Ba2Mg17 (R-3m)
functional: r²SCAN
vibrational entropy (50 K): 57 J/(mol K)
vibrational entropy (100 K): 209 J/(mol K)
vibrational entropy (200 K): 466 J/(mol K)
vibrational entropy (298 K): 638 J/(mol K)
vibrational entropy (600 K): 961 J/(mol K)
vibrational entropy (1000 K): 1201 J/(mol K)

NdRh₄B₄ (P4₂/nmc, #137)
functional: r²SCAN
vibrational entropy (50 K): 16.2 J/(mol K)
vibrational entropy (100 K): 63.0 J/(mol K)
vibrational entropy (200 K): 150.3 J/(mol K)
vibrational entropy (298 K): 219.6 J/(mol K)
vibrational entropy (600 K): 361.8 J/(mol K)
vibrational entropy (1000 K): 472.5 J/(mol K)

3R-MoS2 (R3m)
functional: r2SCAN+rVV10
vibrational entropy (50 K): 3.3 J/(mol K)
vibrational entropy (100 K): 12.9 J/(mol K)
vibrational entropy (200 K): 39.0 J/(mol K)
vibrational entropy (298 K): 62.1 J/(mol K)
vibrational entropy (600 K): 109.5 J/(mol K)
vibrational entropy (1000 K): 146.4 J/(mol K)
measured: MoS2 (molybdenite, P63/mmc): standard entropy = 62.6 J/(mol K) (298 K)

Zn₂CrV₃O₈ (R3̄, #148)
functional: r2SCAN+U
vibrational entropy (50 K): 8 J/(mol K)
vibrational entropy (100 K): 42 J/(mol K)
vibrational entropy (200 K): 137 J/(mol K)
vibrational entropy (298 K): 228 J/(mol K)
vibrational entropy (600 K): 435 J/(mol K)
vibrational entropy (1000 K): 605 J/(mol K)

LuBi₂O₄I (P4/mmm, #123)
functional: r²SCAN
vibrational entropy (50 K): 32.8 J/(mol K)
vibrational entropy (100 K): 87.2 J/(mol K)
vibrational entropy (200 K): 173.6 J/(mol K)
vibrational entropy (298 K): 237.6 J/(mol K)
vibrational entropy (600 K): 366.4 J/(mol K)
vibrational entropy (1000 K): 465.6 J/(mol K)

Sr₅Ag₂O₈ (I4/mmm, #139)
functional: r²SCAN
vibrational entropy (50 K): 33 J/(mol K)
vibrational entropy (100 K): 111 J/(mol K)
vibrational entropy (200 K): 264 J/(mol K)
vibrational entropy (298 K): 382 J/(mol K)
vibrational entropy (600 K): 621 J/(mol K)
vibrational entropy (1000 K): 807 J/(mol K)

LiCaGaF6 (P-31c)
functional: r²SCAN
vibrational entropy (50 K): 11.7 J/(mol K)
vibrational entropy (100 K): 47.7 J/(mol K)
vibrational entropy (200 K): 129.6 J/(mol K)
vibrational entropy (298 K): 198.0 J/(mol K)
vibrational entropy (600 K): 340.2 J/(mol K)
vibrational entropy (1000 K): 450.9 J/(mol K)

Be2(BO3)F (R-3c)
functional: r²SCAN
vibrational entropy (50 K): 4.9 J/(mol K)
vibrational entropy (100 K): 17.5 J/(mol K)
vibrational entropy (200 K): 47.6 J/(mol K)
vibrational entropy (298 K): 78.4 J/(mol K)
vibrational entropy (600 K): 161.0 J/(mol K)
vibrational entropy (1000 K): 238.7 J/(mol K)

MoF₅ (C2/m, #12)
functional: r2SCAN+U+rVV10
vibrational entropy (50 K): 18.0 J/(mol K)
vibrational entropy (100 K): 52.2 J/(mol K)
vibrational entropy (200 K): 111.6 J/(mol K)
vibrational entropy (298 K): 156.0 J/(mol K)
vibrational entropy (600 K): 247.8 J/(mol K)
vibrational entropy (1000 K): 321.0 J/(mol K)
measured: standard entropy = 178.7 J/(mol K) (monoclinic, 298 K)

Ag₃SbS₄ (Pmn2₁, #31)
functional: r²SCAN
vibrational entropy (50 K): 73.6 J/(mol K)
vibrational entropy (100 K): 146.4 J/(mol K)
vibrational entropy (200 K): 252.8 J/(mol K)
vibrational entropy (298 K): 324.8 J/(mol K)
vibrational entropy (600 K): 459.2 J/(mol K)
vibrational entropy (1000 K): 560.0 J/(mol K)

Ir₄Si₅ (P2₁/m, #11)
functional: r²SCAN
vibrational entropy (50 K): 19.8 J/(mol K)
vibrational entropy (100 K): 67.5 J/(mol K)
vibrational entropy (200 K): 160.2 J/(mol K)
vibrational entropy (298 K): 233.1 J/(mol K)
vibrational entropy (600 K): 378.0 J/(mol K)
vibrational entropy (1000 K): 490.5 J/(mol K)

Lu₂Sn₂O₇ (Fd3̄m, #227)
functional: r²SCAN
vibrational entropy (50 K): 20 J/(mol K)
vibrational entropy (100 K): 66 J/(mol K)
vibrational entropy (200 K): 157 J/(mol K)
vibrational entropy (298 K): 234 J/(mol K)
vibrational entropy (600 K): 400 J/(mol K)
vibrational entropy (1000 K): 535 J/(mol K)
measured: standard entropy = 229.8 J/(mol K) (powder, 298.15 K, adiabatic calorimetry from 8 K)

LiNbO3-type LiOsO₃ (R3c, #161)
functional: r²SCAN
vibrational entropy (50 K): 3.5 J/(mol K)
vibrational entropy (100 K): 16.0 J/(mol K)
vibrational entropy (200 K): 51.0 J/(mol K)
vibrational entropy (298 K): 83.5 J/(mol K)
vibrational entropy (600 K): 157.0 J/(mol K)
vibrational entropy (1000 K): 217.5 J/(mol K)

AuSeO₃ (P1̄, #2)
functional: r2SCAN+rVV10
vibrational entropy (50 K): 20.0 J/(mol K)
vibrational entropy (100 K): 45.5 J/(mol K)
vibrational entropy (200 K): 88.5 J/(mol K)
vibrational entropy (298 K): 123.0 J/(mol K)
vibrational entropy (600 K): 197.5 J/(mol K)
vibrational entropy (1000 K): 258.0 J/(mol K)

BiIn₂Se₄ (P4/nnc, #126)
functional: r2SCAN+rVV10
vibrational entropy (50 K): 57.4 J/(mol K)
vibrational entropy (100 K): 130.9 J/(mol K)
vibrational entropy (200 K): 233.8 J/(mol K)
vibrational entropy (298 K): 299.6 J/(mol K)
vibrational entropy (600 K): 419.3 J/(mol K)
vibrational entropy (1000 K): 508.2 J/(mol K)

alpha-AgSbS₂ (C2/c, #15)
functional: r²SCAN
vibrational entropy (50 K): 33.2 J/(mol K)
vibrational entropy (100 K): 69.6 J/(mol K)
vibrational entropy (200 K): 122.8 J/(mol K)
vibrational entropy (298 K): 158.8 J/(mol K)
vibrational entropy (600 K): 226.0 J/(mol K)
vibrational entropy (1000 K): 276.4 J/(mol K)
measured: AgSbS2 (phase not stated): standard entropy = 175.1 J/(mol K) (298 K, EMF)

LaGe5 (Immm)
functional: r²SCAN
vibrational entropy (50 K): 36.0 J/(mol K)
vibrational entropy (100 K): 100.2 J/(mol K)
vibrational entropy (200 K): 190.2 J/(mol K)
vibrational entropy (298 K): 246.6 J/(mol K)
vibrational entropy (600 K): 349.8 J/(mol K)
vibrational entropy (1000 K): 426.0 J/(mol K)

Li₂MgBr₄ (Cmmm, #65)
functional: r²SCAN
vibrational entropy (50 K): 35.0 J/(mol K)
vibrational entropy (100 K): 100.8 J/(mol K)
vibrational entropy (200 K): 198.8 J/(mol K)
vibrational entropy (298 K): 263.2 J/(mol K)
vibrational entropy (600 K): 382.2 J/(mol K)
vibrational entropy (1000 K): 470.4 J/(mol K)

Sr5SeS4 (C2/m)
functional: r2SCAN+rVV10
vibrational entropy (50 K): 33 J/(mol K)
vibrational entropy (100 K): 118 J/(mol K)
vibrational entropy (200 K): 256 J/(mol K)
vibrational entropy (298 K): 348 J/(mol K)
vibrational entropy (600 K): 518 J/(mol K)
vibrational entropy (1000 K): 644 J/(mol K)

MgCd2O3 (P-3m1)
functional: r²SCAN
vibrational entropy (50 K): 9.0 J/(mol K)
vibrational entropy (100 K): 35.4 J/(mol K)
vibrational entropy (200 K): 93.6 J/(mol K)
vibrational entropy (298 K): 140.4 J/(mol K)
vibrational entropy (600 K): 236.4 J/(mol K)
vibrational entropy (1000 K): 310.8 J/(mol K)

NiPt(BO3)2 (R-3)
functional: r2SCAN+U
vibrational entropy (50 K): 4 J/(mol K)
vibrational entropy (100 K): 23 J/(mol K)
vibrational entropy (200 K): 76 J/(mol K)
vibrational entropy (298 K): 128 J/(mol K)
vibrational entropy (600 K): 255 J/(mol K)
vibrational entropy (1000 K): 368 J/(mol K)

Cs₄CaMg₃F₁₂ (R3̄m, #166)
functional: r²SCAN
vibrational entropy (50 K): 66 J/(mol K)
vibrational entropy (100 K): 192 J/(mol K)
vibrational entropy (200 K): 416 J/(mol K)
vibrational entropy (298 K): 582 J/(mol K)
vibrational entropy (600 K): 906 J/(mol K)
vibrational entropy (1000 K): 1156 J/(mol K)

MgMn2WO6 (P21/c)
functional: r2SCAN+U
vibrational entropy (50 K): 14 J/(mol K)
vibrational entropy (100 K): 52 J/(mol K)
vibrational entropy (200 K): 134 J/(mol K)
vibrational entropy (298 K): 204 J/(mol K)
vibrational entropy (600 K): 355 J/(mol K)
vibrational entropy (1000 K): 477 J/(mol K)

alpha-LiGaO₂
functional: r²SCAN
vibrational entropy (50 K): 1.6 J/(mol K)
vibrational entropy (100 K): 10.4 J/(mol K)
vibrational entropy (200 K): 37.6 J/(mol K)
vibrational entropy (298 K): 64.8 J/(mol K)
vibrational entropy (600 K): 124.4 J/(mol K)
vibrational entropy (1000 K): 173.2 J/(mol K)